DFT results

[r²SCAN] Zr₃WIn₂C₂ in P3m1, No. 156: atomic volume = 17 Å³/atom
[r²SCAN] Li₃Pb₂PaS₆ in C2/m, No. 12: VB1–VB2 splitting = 0.78 eV
[r²SCAN] Mg₂Sn₃O₈ in C2/m, No. 12, at 300 K: median free path of the heat carriers = 77 nm, v_median of heat-carrying phonons = 3.5 km s⁻¹, median heat-carrier lifetime = 19 ps
[HSE] ZnB₉N in R-3m, No. 166: computed VBM–CBM gap = 1.3 eV
[r²SCAN] La₃BiO₆ in R-3, No. 148: ΔE_f = -3.1 eV atom⁻¹
[GW (G0W0@HSE06)] YCuHfS₄ in Imma, No. 74: Z(VBM) = 0.75, Z_CBM = 0.80
[r²SCAN] CaMgRu2Ge2 in P4mm: unscreened Drude plasma frequency ħω_p = 2.50 eV, smallest eigenvalue of the unscreened plasma frequency tensor = 1.01 eV, position of the lowest plasmon resonance = 17.36 eV, solar-weighted absorptance of an optically thick sample = 52 %, visible light transmittance of a 10 nm film = 29 %, width of the hyperbolic frequency range = 0.05 eV
[r²SCAN] Ti2AuSi2 in P4/mbm: atomic volume = 15 Å³/atom
[r2SCAN+rVV10] Be₂Br₃Cl in Cm, No. 8: bandgap pressure coefficient α_P = -257 meV/GPa, computed band gap volume deformation potential = 2.67 eV, computed V(∂E_g^dir/∂V) = 3.00 eV, hydrostatic bulk modulus = 10.4 GPa
[r²SCAN] ScHfAu₂Ga₂ (10-10) surface in P-6m2, No. 187, terminated by 2 Au over ScHf: workfunction = 5.0 eV
[r²SCAN] Y2Nb4In3C3 in C2/c: number of electrons in occupied 4d states per Y atom = 2.0, number of electrons in occupied 4d states per Nb atom = 4.0, occupied Nb 4d band center relative to the Fermi level = -2.93 eV, number of electrons in occupied 5s states per In atom = 1.0, occupied In 5s band center relative to the Fermi level = -6.31 eV, number of electrons in occupied 5p states per In atom = 2.3
[r²SCAN] Ti2PbC in P63/mmc: g(E_F) = 0.51 per eV per atom
[r²SCAN] TiMnRh₄Zn₂ in P4/mmm, No. 123: number of electrons in occupied 3d states per Zn atom = 10, occupied Zn 3d band center relative to the Fermi level = -6.91 eV
[r²SCAN] CeTa3S6 in R32: crystal density = 6.90 g/cm³, ΔE vs. competing phases = -63 meV atom⁻¹, energy of cohesion = 6.14 eV atom⁻¹
[r2SCAN+rVV10 with HSE06 band edges] Fd-3m Si(110)/I-42d ZnSiAs₂(110) (remark: not checked against measurements): valence-band offset (Si minus ZnSiAs₂) = 0.01 eV, conduction-band offset (Si minus ZnSiAs₂) = -0.57 eV
[r2SCAN+rVV10] Fm-3m NdTe(100) on F-43m ZnTe(110): shortest film–substrate distance = 3.01 Å, interface dipole = -0.76 eV
[r²SCAN] HfPt8 in I4/mmm: plasma frequency = 5.82 eV, Fermi-surface rms average of v_F = 4.62 ×10⁵ m/s, figure of merit ρ_0λ = 7.91 ×10⁻¹⁶ Ω m², plasma frequency along the direction where it is lowest = 5.68 eV, Drude plasma energy (maximum over directions) = 6.09 eV, resistivity × MFP along the best axis = 7.43 ×10⁻¹⁶ Ω m²
[GGA-PBEsol] Ga₂AlP₃ in I-4m2, No. 119: lowest optical phonon frequency at Γ (imaginary shown as negative) = 95.56 1/cm, average κ_L at room temperature = 45.12 W m-1 K-1, in-plane (⊥ c) lattice thermal conductivity at room temperature = 48.07 W m-1 K-1, directionally averaged lattice thermal conductivity at room temperature without isotope scattering = 46.33 W m-1 K-1
[r2SCAN+rVV10] C₁₃H₁₁BrN₂O₃S in P2₁, No. 4: electron effective mass along b = 6.0 m0, effective mass of electrons along the crystallographic a axis = 21 m0
[r2SCAN+rVV10] Sr₂AuAl in R3m, No. 160: bulk modulus K = 24 GPa
[r²SCAN] FeCoNiB3 in Cm, neutral B vacancy (site 4 of 6), 36-atom cell, from the pure elements (remark: doubtful): defect formation enthalpy ΔH_f = 1.1 eV
[r2SCAN+rVV10] Cr(110)/Sn-terminated CaSnO₃(010) (orthorhombic perovskite type) interface (remark: the interface didn't stay intact; this method failed a lab check: a work of adhesion's change between two substrates): work of separation = 3.28 J/m^2, min(W_sep, 2γ_metal) = 3.28 J/m^2, wetting angle = 87 degrees
[PET-OMat-S (machine-learned potential)] AuAlS₂ in P3m1, No. 156: ΔE_f = -0.6 eV atom⁻¹
[PET-OMAD-S+D3(BJ) (machine-learned potential)] KBaSb in P63/mmc: atomic volume = 35 Å³/atom
[HSE] chromium diboride (CrB₂) in R-3m, No. 166, +2.4% biaxial strain in the (10-10) plane, other dimensions held: computed VBM–CBM gap = 0.0 eV [observed: unstrained CrB2 (P6/mmm): band gap = 0 eV (a metal, no gap)]
[r2SCAN+rVV10] Ga₂Se₂S in Imm2, No. 44: maximum phonon wavenumber = 424 1/cm, highest long-wavelength LO phonon frequency ω_LO = 424 1/cm, average phonon frequency = 183 1/cm, Debye temp. (from avg. phonon frequency) = 351 K, largest phonon band gap = 94 1/cm, vibrational zero-point energy = 34.0 meV atom⁻¹
[PET-MAD-S 1.6+D3(BJ) (machine-learned potential)] AuPS₂ in Pm, No. 6, -1% biaxial strain in the (100) plane: lowest optical phonon frequency at Γ (imaginary shown as negative) = 95.22 1/cm
[SevenNet-0 (machine-learned potential)] hexagonal molybdenum disilicide, -1.5% uniaxial strain along [0001]: energy difference ΔE with respect to the unstrained lattice = 0.719 meV atom⁻¹, applied uniaxial stress (σ > 0 for tension) = -1.206 GPa
[r²SCAN] a-Si₅W₂₈Zr₆₇ (remark: a learned potential made the glass): mass per unit volume = 9.119 g/cm³, mean coordination number ⟨r⟩ = 12.4, average bond distance = 3.094 Å, formation energy E_f = 0.112 eV atom⁻¹
[r²SCAN] CaNi2In2 in P4/nmm: crystal density = 6.44 g/cm³
[HSE] HfZrN₂O in I4mm, No. 107, +1% uniaxial strain along [110]: computed E_g^dir = 2.877 eV
[r²SCAN] Ag₃Rh₂IrS₆ in C2/m, No. 12: atomic volume = 19 Å³/atom